Computed values

DFT (r2SCAN) gives CaMgPd4Sn2 (R-3m) a shear modulus of 33.2 GPa, a modulus of elasticity in tension of 87.1 GPa, a ν of 0.31, a mass per unit volume of 8.23 g/cm^3, a bulk modulus (K) of 61.0 GPa and a universal anisotropy index A^U of 2.0.
r²SCAN shifted to the HSE06 gap gives CaScGaS4 (Imma) a long-wavelength refractive index of 2.45, an electronic contribution to the dielectric constant of 5.98, a RI at 589 nm of 2.59, a double refraction at long wavelengths of 0.042, an optical anisotropy Δn (589 nm) of 0.059 and an optical absorption edge at 1 μm⁻¹ (direct transitions only) of 2.58 eV.
DFT (r2SCAN) predicts that AlB2-type BaGa2 has a width of the photon-energy range with hyperbolic dispersion of 0.00 eV and an average interband ε₂ between 800 and 2500 nm of 23.
DFT (r2SCAN) predicts that ZrNb2C2 (Immm) has a r.m.s. amplitude of vibration of zirconium parallel to the a axis at 298 K of 0.050 Å, a b-axis RMS displacement of Zr at 298 K of 0.078 Å, a Zr c-axis RMS displacement at 298 K of 0.050 Å, a r.m.s. amplitude of vibration of niobium parallel to the a axis at 298 K of 0.049 Å, a b-axis RMS displacement of Nb at 298 K of 0.048 Å and a Nb c-axis RMS displacement at 298 K of 0.054 Å.
HSE06 with spin–orbit coupling predicts that mobile holes (h⁺) in WO3 (Pbcm) has a Seebeck coefficient at 900 K and a carrier concentration of 1e+18 cm⁻³ of 794 uV/K, a Seebeck coefficient at 900 K and a carrier concentration of 1e+19 cm⁻³ of 595 uV/K, a Seebeck coefficient at 900 K and a carrier concentration of 1e+20 cm⁻³ of 398 uV/K and a Seebeck coefficient at 900 K and a carrier concentration of 1e+21 cm⁻³ of 208 uV/K.
DFT (r2SCAN) predicts that HfZrZn2Ga (Amm2) has an absorption cross section per unit volume of a small sphere in water from 400 to 700 nm of 13 μm²/μm³ and an absorption cross section per unit volume of a small sphere in water from 700 to 1350 nm of 5.5 μm²/μm³.
DFT (r2SCAN) predicts that Pd2Pt5Ga (Pbam) has a Bader volume averaged over Pd sites of 14.1 Å³, a Bader volume averaged over Pt sites of 16.3 Å³ and a Bader volume averaged over Ga sites of 10.6 Å³.
r²SCANh gives A15 Nb3Ge a net spin moment of 0.2 Bohr magnetons per atom.
DFT (r2SCAN) predicts that LaPdAlGe2 (I-4m2) has a color coordinate L* of 77, an a* of -3, a b* of -1 and a C* (CIELAB color) of 3.
DFT (r2SCAN) gives the 189Os Mössbauer resonance in Sr2InOsO6 (P21/c) a δ(Os) relative to the ¹⁸⁹Ir source of 0.01 mm/s.
DFT (r2SCAN) predicts that a neutral vacant iridium site (Vac_Ir) in YIr3 (Pm-3m) has a change in net spin moment caused by a single vacancy of 0.00 Bohr magnetons.
rVV10 gives monoclinic benzene (C6H6) (P21/c) (under an applied pressure of 1 GPa) an atomic volume of 9 Å3/atom. When C6H6 (P21/c) at ambient pressure is measured, the volume is 8.51 Å³/atom (296 K, diffraction).
BEEF-vdW, with its ensemble's spread gives cubic perovskite CaTiO3 a formation energy of -3.1 eV per atom. When CaTiO3 (Pnma) is measured, the formation enthalpy is -1661 kJ/mol (298 K, Kubaschewski's thermochemical tables).
hybrid DFT (HSE06) predicts that K2TlNpO6 (Fm-3m) has a calculated direct band gap of 2.62 eV, a calculated Eg^SOC of 2.30 eV and a calculated minimum direct band gap with spin-orbit coupling of 2.30 eV.
DFT (r2SCAN) gives Yb2CuGe6 (Amm2) an unscreened free-electron (Drude) plasma energy of 3.87 eV, an unscreened plasma energy (minimum over polarisation directions) of 2.14 eV, a lowest plasmon energy ħω_pl of 15.58 eV, a negative of the ratio of the real to the imaginary part of the permittivity at 633 nm of 0.41, a solar absorptance at zero transmittance of 35 % and a luminous transmittance of a 10 nm thick film of 25 %.
r²SCAN with spin–orbit coupling gives mobile holes (h⁺) in ScGe2TaO8 (I-4m2) a Seebeck coefficient at 600 K and a carrier concentration of 1e+18 cm⁻³ of 810 uV/K, a Seebeck coefficient at 600 K and a carrier concentration of 1e+19 cm⁻³ of 612 uV/K, a Seebeck coefficient at 600 K and a carrier concentration of 1e+20 cm⁻³ of 415 uV/K and a Seebeck coefficient at 600 K and a carrier concentration of 1e+21 cm⁻³ of 229 uV/K.
DFT (r2SCAN) gives Ag2AuZnGa (P21/m) a density of states at the Fermi level with spin-orbit coupling of 0.27 per eV per atom.
DFT-PBEsol predicts that MgZnHg2Te4 (I-42m) (biaxial ε∥ = +3%, (001) plane) has a strain energy of 7.355 meV per atom and a mean in-plane normal stress in the tension-positive convention of 1.192 GPa.
DFT (r2SCAN) predicts that CuNbF6 (P-31c) has a formation energy of -2.8 eV per atom.
r²SCAN+rVV10 predicts that Ac2Rh (R-3m) has a λ_dip (reflectance) of 540 nm and a reflectivity at the dip of 46 %.
DFT (r2SCAN) gives Ba2CuZnSn2 (P-6m2) a mean Bader charge on barium atoms of 1.28 e, a mean Bader charge on copper atoms of -0.46 e, a mean Bader charge on zinc atoms of -0.23 e and a mean Bader charge on tin atoms of -0.93 e.
DSH predicts that Ag2I4BrCl (Pm) has a calculated energy band gap of 2.8 eV.
DFT (r2SCAN) gives LiAg2US4 (P2/m) a minimum lithium–sulfur bond distance d_min of 2.54 Å, a minimum uranium–sulfur bond distance d_min of 2.55 Å and a minimum silver–sulfur bond distance d_min of 2.62 Å.
DFT (r2SCAN) gives ordered AgIn0.5Ga1.5 (R-3m) a magnitude of the Ga quadrupole coupling constant of 19.1 MHz and a frequency of the uppermost Ga NQR line of 9.64 MHz.